α-Ta5Si3: calculated and measured properties

Volume. Measurements give 15.76 Å³/atom (diffraction) and 15.44 Å³/atom (diffraction). Calculations give 15.31 Å³/atom with DFT (LDA), 16.19 Å³/atom with B3LYP, 16.03 Å³/atom with optB88-vdW, 16.2 Å³/atom with revPBE, 15.65 Å³/atom with hybrid DFT (HSE06), 15.83 Å³/atom with optB86b-vdW, 15.83 Å³/atom with PET-OMATPES (a learned potential that was trained on r²SCAN), at its own relaxed structure and not DFT's, 15.59 Å³/atom with revTPSS, 15.69 Å³/atom with r²SCAN+rVV10, 15.74 Å³/atom with PBE0, 15.78 Å³/atom with DFT (r2SCAN), 16.22 Å³/atom with rVV10, 15.49 Å³/atom with HSEsol and 15.62 Å³/atom with DFT-PBEsol.

Heat capacity at 300 K. In the lab it is 181.34 J/(mol K) (heat capacity, 298.15 K). Calculations give 180 J/(K mol Ta5Si3) with DFT (r2SCAN).

Lattice thermal conductivity at 300 K. In the lab it is 9.96 W/(m K) (thermal conductivity, 293 K) and 9.965 W/(m K) (thermal conductivity, 293 K). Calculations give 12 W/(m K) with DFT (r2SCAN).

Lattice constant a. In the lab it is 9.88 Å (T1, tetragonal). Calculations give 6.527 Å with DFT (r2SCAN), 6.493 Å with MS2, 6.653 Å with vdW-DF2, 6.51 Å with r²SCANh, 6.518 Å with r²SCAN+D4, 6.505 Å with DFT-PBEsol, 6.464 Å with DFT (LDA), 6.512 Å with hybrid DFT (HSE06), 6.51 Å with PBE0, 6.55 Å with BEEF-vdW, 6.557 Å with DFT-PBE, 6.57 Å with B3LYP, 6.529 Å with vdW-DF3-opt2 and 6.501 Å with SCAN.

Density. In the lab it is 13.06 g/cm³ (X-ray) and 13.1 g/cm³ (α). Calculations give 13.32 g/cm³ with DFT (LDA), 12.8 g/cm³ with DFT-PBE, 13.15 g/cm³ with DFT-PBEsol, 13 g/cm³ with DFT (r2SCAN) and 13.08 g/cm³ with r²SCAN+rVV10.

Lattice constant c. Experiment gives 5.06 Å (T1, tetragonal), 5.05 Å (W5Si3 type (D8m)), 11.873 Å (experimental value quoted from Jiang and Junru 1988) and 5.01 Å (T1, tetragonal). Calculations give 11.82 Å with MS2, 12 Å with B3LYP, 11.83 Å with r²SCAN+rVV10, 11.86 Å with DFT (r2SCAN), 11.84 Å with r²SCAN0, 11.89 Å with PBE0, 11.84 Å with r²SCAN+D4, 11.78 Å with SCAN, 11.97 Å with revPBE, 11.99 Å with rVV10, 11.73 Å with DFT (LDA), 11.77 Å with hybrid DFT (HSE06), 11.93 Å with DFT-PBE and 11.82 Å with DFT-PBEsol.